Simulation summary

Compound	Space group	Case	Functional	Result	experiment
Li3In	I4/mmm	on the lattice of Li3Al	GGA-PBE	electronic DOS in a window of about ±0.2 eV centered on the Fermi energy 0.359 states/eV per atom; Fermi velocity averaged over the Fermi surface 7.416 10⁵ m/s	-
ZnSiN2	P3m1	-1% biaxial strain in the (10-10) plane	GLLB-SC	electron effective mass 0.28 m0	-
alpha-GeTe	R3m	-3% biaxial strain in the (0001) plane	GGA-PBEsol	Hill shear modulus 33.72 GPa; VRH Young's modulus 81.05 GPa; C11 102.8 GPa; C12 14.25 GPa; C13 31.54 GPa; C33 55.91 GPa	unstrained GeTe (R3m): shear modulus 20 GPa (resonant ultrasound spectroscopy at room temperature), Young's modulus 50.9 GPa (resonant ultrasound spectroscopy at room temperature)
trigonal PdAuInSb (palladium gold indium antimonide)	P3m1	-	PET-OMAD-S (machine-learned potential)	min. optical phonon freq. at Γ (imag. as negative) 73.96 cm-1	-
NaCu2GeO4	I-42m	-	r²SCAN	enthalpy of formation -1.32 eV per atom	-
TiBe2Si2	I4/mmm	-	GGA-PBE	enthalpy of formation -0.04 eV per atom	-
trigonal Y₄Ga₂Te₃ (yttrium gallium telluride)	P3̄m1	-	r²SCAN+rVV10	solar absorptivity of a planar surface 54 %; localized surface plasmon resonance quality factor −ε1/ε2 at 800 nm 0.07	-
trigonal CdZnSSe	P3m1	-	PBE+D4	volume 24.2 A^3/atom	-